Values from experiment

## BiIO (P4/nmm, Z = 2, diffraction)
Experimental results
conventional cell volume: 145 Å³, or 24.16 Å³ per atom

## Cs2TeBr6 (Fm-3m, 36 atoms per cell, single crystal, 293 K, single-crystal X-ray diffraction)
Experimental results
conventional cell volume: 1301 Å³, or 36.14 Å³ per atom

## VB2 (P6/mmm, 3 atoms per cell, diffraction)
Experimental results
conventional cell volume: 23.46 Å³, or 7.82 Å³ per atom

## EuTe (Fm-3m, 8 atoms per cell, normal pressure)
Experimental results
conventional cell volume: 286.2 Å³, or 35.77 Å³ per atom

## AlBMo (Cmcm, Z = 4, polycrystal, XRD)
Experimental results
conventional cell volume: 139.1 Å³, or 11.59 Å³ per atom

## PrInAg2 (Fm-3m, 16 atoms per cell, diffraction)
Experimental results
conventional cell volume: 354.1 Å³, or 22.13 Å³ per atom

## C17H10 (C2, Z = 4, 298 K, diffraction)
Experimental results
conventional cell volume: 1270 Å³, or 11.76 Å³ per atom

## La3WCl3O6 (P63/m, Z = 2, 295 K, diffraction)
Experimental results
conventional cell volume: 416.1 Å³, or 16.01 Å³ per atom

## CuH10C4IN2 (C2/m, 72 atoms per cell, 293 K, diffraction)
Experimental results
conventional cell volume: 743.3 Å³, or 10.32 Å³ per atom

## La2O3 (hexagonal A-type, P-3m1, 5 atoms per cell)
Experimental results
conventional cell volume: 82.3 Å³, or 16.46 Å³ per atom

## KNiF3 (perovskite, Pm-3m, 5 atoms per cell, 78 K, cubic or pseudocubic cell)
Experimental results
conventional cell volume: 64.1 Å³, or 12.82 Å³ per atom

## TlSb (Pm-3m, 2 atoms per cell, diffraction)
Experimental results
conventional cell volume: 57.51 Å³, or 28.76 Å³ per atom

## LaNi4Mg (MgCu4Sn type, F-43m, Z = 4)
Experimental results
conventional cell volume: 370.1 Å³, or 15.42 Å³ per atom

## Na2Cu2Si4O11 (P-1, Z = 1, 298 K, diffraction)
Experimental results
conventional cell volume: 258.9 Å³, or 13.62 Å³ per atom

## OsS2 (pyrite type, Pa-3, 12 atoms per cell)
Experimental results
conventional cell volume: 177.5 Å³, or 14.79 Å³ per atom

## Ti3Hg (Cr3Si type, Pm-3n, 8 atoms per cell)
Experimental results
conventional cell volume: 139.6 Å³, or 17.45 Å³ per atom